formula	unit cell volume (measured) [Å³]
K2MoO4 (C2/m, Z = 4, diffraction)	509.9
LuPb2 (I4/mmm, 6 atoms per cell, diffraction)	180.2
NaNbO3 (phase I, cubic perovskite, Pm-3m, 5 atoms per cell, approximate value)	60.7
SnO (P4/nmm, 4 atoms per cell, 296 K, diffraction)	72.52
CeCuGa3 (BaNiSn3 type, I4mm, 10 atoms per cell, 298 K, powder XRD Rietveld)	189
MnSn2 (C16, I4/mcm, Z = 4)	241.5
KCrF3 (I4/mcm, 20 atoms per cell, diffraction)	293.8
Al2Be3Si6O18 (beryl, P6/mcc, 58 atoms per cell)	678